According to lab measurements, TmH6C3O9 (P-1, Z = 2, 295 K, diffraction) has a volume of the conventional unit cell of 382.2 Å³.